- bridgmanite (MgSiO3) [Pnma]: DFT-r2SCAN (remark: without LO-TO splitting) top zone-centre optical mode 862 1/cm [experiment: MgSiO3 (R-3): highest zone-centre phonon = 802 cm⁻¹ (powder, 293 K, Raman spectroscopy)]
- ZnAuLaCa [F-43m]: PET-OMAD-S (machine-learned potential) (remark: without LO-TO splitting) top zone-centre optical mode 170 1/cm
- Al3VZr2 [R-3m], -1.2% strain applied along the [0001] axis: PET-OMat-S (machine-learned potential) (remark: without LO-TO splitting) top zone-centre optical mode 443 1/cm
- 4H-MnSrO3: PBEsol+U (remark: has imaginary modes; without LO-TO splitting) top zone-centre optical mode 821 1/cm [experiment: MnSrO3 (Pm-3m): highest zone-centre phonon = 508 cm⁻¹ (polycrystal, 95.8% dense, 80 K, Raman)]